Simulation summary

SiTeS [I212121]
functional: r2SCAN meta-GGA
crystal density: 3.62 g/cc
ΔE vs. competing phases: 50 meV per atom
atomisation energy per atom: 3.68 eV/atom

Ag2TiSe3 [Fmm2]
functional: HSE06+D3
formation energy: -0.4 eV/atom

ZrMoN2 [R-3m]
functional: MACE-MPA-0 (machine-learned potential)
average volume per atom: 11 Å³/atom

Al2AsP [P-4m2]
functional: SCAN
mixing energy relative to AlP and AlAs in the F-43m structure: 7.248 meV per atom

Al4P3As [R3m]
functional: DFT (PBEsol)
formation energy: -0.5 eV/atom

SrAu2Al2 [I4/mmm]
functional: r2SCAN meta-GGA
average volume per atom: 22 Å³/atom

ScInAlN3 [P3m1]
functional: DFT (PBEsol)
calculated direct band gap: 2.192 eV

half-Heusler MnPtSn [F-43m]
functional: r²SCAN+rVV10
maximum magnetic moment on an individual atom: 4.05 μB
magnetic polarization J: 0.78 T
unsigned degree of spin polarisation at E_F: 26 %
energy by which FM order is favored over the best competing order: 10 meV per magnetic atom
experiment: ordered moment 3.52 μB (cubic half-Heusler, for Mn, 2 K, powder neutron diffraction), saturation moment per atom 1.17 μB (ground state)

PrMg5Sb4 [P-3m1]
functional: r²SCAN+rVV10
remark: 4f moments left out
magnetization M: 0.0 μB/atom

La3Sc [Pm-3m]
functional: r2SCAN meta-GGA
crystal density: 5.67 g/cc
atomisation energy per atom: 3.91 eV/atom
Fermi-level density of states: 1.16 per eV per atom

InAlN2 [P3m1]
functional: HSE03
calculated direct band gap: 1.868 eV
experiment: Al0.5In0.5N (alloy, wurtzite, P63mc): optical gap 2.56 eV (film, sputtered on sapphire, degenerate n-type 10^20-10^21 cm-3, Burstein-Moss shifted)

Ba2OsH6 [Fm-3m]
functional: r2SCAN meta-GGA
average volume per atom: 15 Å³/atom